K2BaCaSb2 (Pmc21) by r²SCAN+rVV10 => formation enthalpy -1.01 eV/atom
orthorhombic VCu₃ (Pmmn, no. 59) by PBEsol => formation enthalpy 0.14 eV/atom
rhombohedral Hg₆Cu (R3̄m, no. 166) by vdW-DF3-opt1 => formation enthalpy 0.13 eV/atom
monoclinic Tl₂Sr₃I₈ (C2/m, no. 12) by r²SCAN+rVV10 => formation enthalpy -1.52 eV/atom
Cu2Ge3O8 (C2/m) by r²SCAN+U => formation enthalpy -1.52 eV/atom
double perovskite Ba₂MgTeO₆ by r2SCAN => formation enthalpy -2.52 eV/atom
orthorhombic Ga₃AlP₃N (Amm2, no. 38) by r²SCAN+D3(BJ) => formation enthalpy -0.49 eV/atom
orthorhombic CaTbCuSe₂S (Cmcm, no. 63) by r2SCAN => formation enthalpy -1.79 eV/atom
tetragonal GaBSi₄As₂ (I4̄, no. 82) by PBEsol => formation enthalpy 0.03 eV/atom
tetragonal MgCN₂ (magnesium carbodiimide) (I4̄2d, no. 122) by optB88-vdW => formation enthalpy -0.63 eV/atom; vs measured: MgCN2 (R-3m): formation enthalpy -61 kcal/mol, or -0.661 eV/atom (298 K)
Ag8SnSe6 (Pmn21) by r²SCAN+D4 (remark: it relaxed far from the starting structure) => formation enthalpy -0.20 eV/atom; vs measured: formation enthalpy -320 kJ/mol (from the EMF of concentration cells)
orthorhombic CaSn (Cmcm, no. 63) by r2SCAN => formation enthalpy -0.75 eV/atom; vs measured: formation enthalpy -38 kcal/mol (298 K)
BaTeO3 (P21/c) by r²SCAN+rVV10 => formation enthalpy -2.12 eV/atom
hexagonal RuGa₂Al₆ (P6̄2m, no. 189) by r²SCAN+SOC => formation enthalpy -0.21 eV/atom
orthorhombic GaAlSb₂ (Pmc2₁, no. 26) by r2SCAN => formation enthalpy -0.24 eV/atom
tetragonal LaZnSn₂ (P4/nmm, no. 129) by r2SCAN => formation enthalpy -0.55 eV/atom
monoclinic La₃Mg₇Ir₄ (C2/m, no. 12) by r2SCAN => formation enthalpy -0.49 eV/atom
orthorhombic Ru₂BC₃ (Fmm2, no. 42) by PBEsol => formation enthalpy 0.39 eV/atom
monoclinic SbTe₂ (C2/m, no. 12) by r2SCAN => formation enthalpy -0.06 eV/atom
tetragonal Ta₅In₁₁ (P4mm, no. 99) by PBEsol => formation enthalpy 0.24 eV/atom
Sr2TeCl2 (R-3m) by LDA => formation enthalpy -2.29 eV/atom
tetragonal MnPt₅Ga (P4/mmm, no. 123) by r2SCAN => formation enthalpy -0.47 eV/atom
rhombohedral Sc₂InSe (R3m, no. 160) by RPA@r²SCAN => formation enthalpy -1.02 eV/atom
tetragonal TaRh₂Ni (P4/mmm, no. 123) by LDA => formation enthalpy -0.54 eV/atom